First-principles data

Al3Cu2Ni (space group P4/mmm) | DFT (r2SCAN) | E_hull: 38 meV atom⁻¹ | cohesive energy: 4.25 eV atom⁻¹ | density of states at the Fermi level: 0.20 per eV per atom | bare Sommerfeld coefficient: 2.82 mJ/(mol K²) | crystallographic density D_x: 5.92 g/cm³
Ni8PdPt6 (space group C2/m) | DFT (r2SCAN) | E_hull: 33 meV atom⁻¹ | cohesive energy: 5.11 eV atom⁻¹ | density of states at the Fermi level: 0.90 per eV per atom | bare Sommerfeld coefficient: 31.8 mJ/(mol K²) | crystallographic density D_x: 14.89 g/cm³ | DFT+SOC formation energy: -0.075 eV atom⁻¹
CeSn3 (space group Pm-3m) | DFT (r2SCAN) | E_hull: 0.0 meV atom⁻¹ | cohesive energy: 3.97 eV atom⁻¹ | density of states at the Fermi level: 0.76 per eV per atom | bare Sommerfeld coefficient: 7.20 mJ/(mol K²) | crystallographic density D_x: 7.75 g/cm³ | DFT+SOC formation energy: -0.545 eV atom⁻¹; vs measured: Sommerfeld coefficient = 52.8 mJ/(mol K²) (AuCu3 type, from 1.5-11 K data, heat capacity), formation enthalpy = -234.4 kJ/mol (powder, direct calorimetry)
Al2MgY2 (space group P4/mbm) | DFT (r2SCAN) | E_hull: 14 meV atom⁻¹ | cohesive energy: 3.82 eV atom⁻¹ | density of states at the Fermi level: 0.63 per eV per atom | bare Sommerfeld coefficient: 7.40 mJ/(mol K²) | crystallographic density D_x: 3.47 g/cm³